Computed values

Cu3Au-type Pd$_{3}$Pb
functional: B3LYP
enthalpy of formation: -0.40 eV/atom
lab value: formation enthalpy -118.4 kJ/mol (high-temperature direct synthesis calorimetry)

ZrTa$_{3}$C$_{4}$ (Pm$\bar{3}$m)
functional: r2SCAN
enthalpy of formation: -0.77 eV/atom